Calculated properties

AgCuS in Pnma
functional: DFT-r2SCAN
volume per atom: 17.8 A^3/atom
lab value: AgCuS (Pmc21): volume = 17.63 Å³/atom (120 K, diffraction)

Mg5Y in P6/mmm, #191
functional: DFT-r2SCAN
free-carrier plasma energy without interband screening: 4.56 eV
minimum Drude plasma frequency over polarization directions: 4.25 eV
energy of the lowest plasmon mode: 10.64 eV
plasmonic quality factor −ε1/ε2 at 633 nm: 0.47
fraction of incident sunlight absorbed by an opaque specimen: 31 %
T_lum (film thickness 10 nm): 20 %

AgCl6Cs2Rh in P-3m1, #164, (10-10) biaxial strain, ε = +1%
functional: PET-OMAD-S (machine-learned potential)
strain energy Es: 0.357 meV per atom
mean biaxial stress (tension positive): 0.201 GPa

CsO3RbSn2 in R-3m, #166
functional: DFT-r2SCAN
volume per atom: 25.1 A^3/atom

Br9CaCs3Sn2 in P-3m1, #164
functional: r²SCAN+rVV10
5p-projected electron count per Cs site in the occupied bands: 6.0
barycentre of the filled part of the Cs 5p band referenced to the valence band edge Ev: -8.42 eV
5s-projected electron count per Sn site in the occupied bands: 1.9
barycentre of the filled part of the Sn 5s band referenced to the valence band edge Ev: -5.39 eV
5p-projected electron count per Sn site in the occupied bands: 1.5
4p-projected electron count per Br site in the occupied bands: 5.6

Hf3N5Ti in Cm, #8
functional: DFT-r2SCAN
density: 9.91 g cm⁻³
energy above the lowest-energy combination of other phases: 46 meV per atom
cohesive energy per atom: 7.15 eV atom⁻¹
electronic density of states at the Fermi level N(EF): 0.19 per eV per atom

PrFeSi in P4/nmm
functional: DFT-r2SCAN
C11: 138 GPa
C12: 36.1 GPa
C13: 57.7 GPa
C33: 93.3 GPa
C44: 30.4 GPa
C66: 64.4 GPa

Ag3F7Zn in Cm, #8
functional: DFT-r2SCAN
net spin moment: 0.00 μ_B/atom

4H-CSi, pair made of a C-on-Si antisite defect and a F interstitial
functional: DFT-HSE06
remark: the host may rearrange around C_Si–F_i(+1); C_Si–F_i can rearrange into a lower defect
net spin magnetic moment ms at defect charge +1: 0 Bohr magnetons

(001)-oriented As2Ru2Sr surface in I4/mmm, #139, terminated by a half layer of Sr, with As beneath
functional: DFT-r2SCAN
surface energy γ: 0.73 J/m^2

Cs4Se9Sn3Sr in R3, #146
functional: DFT-r2SCAN
remark: signs depend on the cell's orientation
second-order non-linear optical coefficient d33: -28.7 pm/V
second-order non-linear optical coefficient d22: 15.3 pm/V
second-order non-linear optical coefficient d31: 9.36 pm/V
second-order non-linear optical coefficient d11: -6.16 pm/V

Al7Cu4LuO16 in P2/m, #10
functional: r²SCAN+U
K0: 188 GPa